We ran r2SCAN on ScZnAl (P6̄m2, No. 187) and found that its shear modulus G is 70.6 GPa, its Young modulus is 167 GPa, its lateral contraction ratio ν is 0.18, its theoretical density is 4.30 g/cm3, its modulus of hydrostatic compression is 86.9 GPa and its elastic anisotropy (universal index) is 0.23. We ran r2SCAN on Tb₂Cr₂C₃ (C2/m, No. 12) and found that its shear modulus G is 75 GPa and its Young modulus is 193 GPa. We ran r²SCAN+rVV10 on InSbTe (P3̄m1, No. 164) and found that its shear modulus G is 16 GPa and its Young modulus is 44 GPa. We ran r²SCAN+rVV10 on CdI2-type platinum(IV) oxide and found that its shear modulus G is 66.0 GPa, its Young modulus is 162 GPa, its lateral contraction ratio ν is 0.23, its theoretical density is 11.1 g/cm3, its modulus of hydrostatic compression is 56.2 GPa and its elastic anisotropy (universal index) is 7.3. In the lab, it shows a density of 10.2 g/cm³. In the lab, PtO2 (Pa-3) shows a bulk modulus of 314 GPa. When Sc₆Os₇Al₁₆ (Fm3̄m, No. 225) is calculated with r2SCAN, the shear modulus G is 86 GPa and the Young modulus is 216 GPa. We ran r2SCAN on W₂FePt (P4/mmm, No. 123) and found that its shear modulus G is 123 GPa, its Young modulus is 320 GPa, its lateral contraction ratio ν is 0.30, its theoretical density is 17.6 g/cm3, its modulus of hydrostatic compression is 271 GPa and its elastic anisotropy (universal index) is 2.1. We ran r2SCAN on Mg₃RhSn₃ (P6₃/mmc, No. 194) and found that its shear modulus G is 25.6 GPa, its Young modulus is 67.1 GPa, its lateral contraction ratio ν is 0.31, its theoretical density is 5.91 g/cm3, its modulus of hydrostatic compression is 59.6 GPa and its elastic anisotropy (universal index) is 0.16. When Pd₃CuAg₂ (P3̄m1, No. 164) is calculated with r2SCAN, the shear modulus G is 51.5 GPa, the Young modulus is 139 GPa, the lateral contraction ratio ν is 0.35, the theoretical density is 11 g/cm3, the modulus of hydrostatic compression is 151 GPa and the elastic anisotropy (universal index) is 1.1. When Ca₂VO₄ (Pbam, No. 55) is calculated with r²SCAN+U, the shear modulus G is 80 GPa and the Young modulus is 203 GPa. We ran r2SCAN on NaNdO₂ (R3̄m, No. 166) and found that its shear modulus G is 45 GPa and its Young modulus is 113 GPa. We ran r²SCAN+rVV10 on InSbO₄ (indium antimonate) (Cmmm, No. 65) and found that its shear modulus G is 84 GPa and its Young modulus is 219 GPa. When Sc₃Ni₄Si₄ (Immm, No. 71) is calculated with r²SCAN+rVV10, the shear modulus G is 104 GPa and the Young modulus is 254 GPa.